First-principles data

With r2SCAN+rVV10, we obtain for hexagonal C2 Ga1 Mo4 Zn1 (space group P-6m2) a cell volume per atom of 13.1 Å3/atom.
With r2SCAN, we obtain for Ti$_2$BaSe$_5$ (space group P2$_1$/m) a cell volume per atom of 25.6 Å3/atom.
Calculations on SnNiF$_6$ (space group R$\bar{3}$) (-3% uniaxial strain along [0001]) with HSE06 yield a cell volume per atom of 14.0 Å3/atom. In experiments on unstrained SnNiF6 (R-3), the volume is 13.18 Å³/atom (diffraction).
With r2SCAN, we obtain for Cr$_2$GaNaO$_8$ (space group C2/m) a cell volume per atom of 13.1 Å3/atom.